Calculations on Ti4Mo2CN in P-3m1, trigonal with DFT-r2SCAN yield a volume of 13.3 Å³ per atom.

Calculations on AgHgAuS2 in C2/c, monoclinic with DFT-r2SCAN yield a highest vibration at Γ, without the longitudinal shift of 366 cm⁻¹.

With DFT-PBE, we obtain for GdRhPdSn in F-43m, cubic a shear modulus of 22.7 GPa and a Young's modulus of 64 GPa.

With DFT-r2SCAN, we obtain for Li3SmBi2 in P-3m1, trigonal an energy of formation of -0.83 eV per atom.

Calculations on L12 ZrAl3 in Pm-3m, cubic with DFT-r2SCAN yield an electrons' mean free path at 300 K of 10.20 nm.

With r2SCAN, for one domain at 0 K, we obtain for cubic Zn(CN)2 in P-43m, cubic a size of the longitudinal piezoelectric coefficient d along c of 0.0 pC/N.

With DFT-r2SCAN, we obtain for Pt (P = 3 GPa) a density of states within about 0.2 eV of the Fermi level of 1.733 states/eV per atom, a mean Fermi velocity of 4.386 10⁵ m/s, a Drude plasma energy (mean over directions) of 8.951 eV and a resistivity times mean free path, ρλ (mean over directions) of 3.572 10⁻¹⁶ Ω m². In the lab, Pt (Fm-3m) at ambient pressure shows a plasma energy of 5.1 eV.

With DFT-PBEsol, we obtain for vacancy-ordered double perovskite Cs2TeCl6 a calculated band gap of 2.58 eV. Experiment gives Cs2TeCl6 (Fm-3m) an optical gap of 2.51 eV (powder, optical absorption edge).

With r2SCAN+U, we obtain for Li5Mn3O8 in P2/m, monoclinic (remark: the magnetic order is undecided) a largest atomic moment of 3.32 μB, a magnetisation of 0.86 T and a lead of parallel spins over the best other order of 0.0 meV per magnetic atom.

Calculations on a sheet of Ta3NbS8 with PET-MAD-S 1.6 (machine-learned potential) yield a lowest optical phonon at the zone centre (negative if imaginary) of 79.57 cm⁻¹.

Calculations on Nb2CuAl in Pmmm, orthorhombic with PET-MAD-S 1.6 (machine-learned potential) yield a lowest optical phonon at the zone centre (negative if imaginary) of 69.80 cm⁻¹.

Calculations on cooperite (PtS) (uniaxial strain ε = +3% along [001]) with DFT-PBEsol yield a volume of 18.3 Å³ per atom. In the lab, unstrained PtS (P42/mmc) shows a volume of 18.36 Å³/atom (diffraction).

Calculations on Bi3CoRu3O13 in Cm, monoclinic with DFT-r2SCAN yield a density of 7.76 g/cm³, an energy above competing phases of 28 meV/atom, a cohesive energy of 4.57 eV/atom and a states at Fermi level of 0.12 per eV per atom.

Calculations on Na2CdCl4 in Pbam, orthorhombic (temperature: 300) with Boltzmann equation in r2SCAN+rVV10 yield a mean lattice thermal conductivity at 300 K by the Boltzmann equation in r2SCAN of 1.12 W/(m K).

With DFT-r2SCAN, we obtain for wurtzite CdTe in P63mc, hexagonal (P = 3 GPa) a volume of 33.1 Å³ per atom. In experiments on CdTe (F-43m) at ambient pressure, the volume is 34.01 Å³/atom (diffraction).

Calculations on delta-AuSn with DFT-PBE yield a volume of 23.8 Å³ per atom. When it is measured, the volume is 22.35 Å³/atom (diffraction).

Calculations on Na4H3I in Pm-3m with DFT-PBEsol yield an energy of formation of -0.30 eV per atom.

Calculations on Ba2(OH)3I in P-62m with r2SCAN+rVV10 yield a density of 4.86 g/cm³ and a cohesive energy of 4.41 eV/atom.

Calculations on Li2BeGe in P63/mmc, hexagonal with PBEsol with the coupling to phonons yield a Sommerfeld coefficient γ of 1.11 mJ/(mol K²).

Calculations on Cd2Cu2S3Se in Cm with SevenNet-l3i5 (machine-learned potential) yield an energy of formation of -0.32 eV per atom.

Calculations on Rb3CrN3 in P-1, triclinic with DFT-HSE06 yield a calculated band gap of 1.81 eV.

Calculations on B2AsSb in R3m, rhombohedral (uniaxial strain ε = -0.75% along [0001]) with mBJ yield a mean electron mass of 0.32 electron masses.

Calculations on Sr2NI in R-3m, rhombohedral with r2SCAN+rVV10 yield a mean electron mass of 0.51 electron masses.

With DFT-r2SCAN, we obtain for CuCl2 in P21/c, monoclinic a calculated least direct gap of 0.85 eV.

With DFT-r2SCAN, we obtain for SrRh2Zn2 in I4/mmm, tetragonal a density of 7.45 g/cm³, a cohesive energy of 3.49 eV/atom and a states at Fermi level of 0.37 per eV per atom.

With DFT-PBEsol, we obtain for KTaSe3 in Pm-3m, cubic a lowest optical phonon at the zone centre (negative if imaginary) of 58.18 cm⁻¹.

With DFT-PBE, we obtain for cubic LaCuO3 a volume of 11.6 Å³ per atom. Experimentally, LaCuO3 (P4/mmm) has a volume of 11.59 Å³/atom (diffraction).

Calculations on cubic BaZrO3 in Pm-3m with DFT-HSE06 yield a calculated band gap of 4.62 eV. As measured, BaZrO3 (Pm-3m) has a band gap of 4.93 eV (powder, diffuse reflectance).

Calculations on ZrGe2SiO8 in Imm2, orthorhombic (P = 4 GPa) with PET-OMat-S (machine-learned potential) yield a volume of 10.0 Å³ per atom.

With DFT-PBEsol, we obtain for zincblende SiGe in F-43m, cubic (P = 1 GPa) a mean electron mass of 0.26 electron masses.

With DFT-r2SCAN, we obtain for Sc3Al2N5 in C2/m, monoclinic a hole mass (harmonic mean over directions) of 0.438 m_e.

With vdW-DF2, we obtain for cubic Laves phase LaAl2 in Fd-3m a density of states within about 0.2 eV of the Fermi level of 0.631 states/eV per atom.